LDA run on HgAl2Te4 (I-4) finished: volume = 30.5 Å³ per atom
LDA run on delafossite CuAlO2 (R-3m), at 4 GPa finished: volume = 9.4 Å³ per atom; vs experiment: CuAlO2 (R-3m) at ambient pressure: volume 10.04 Å³/atom (diffraction)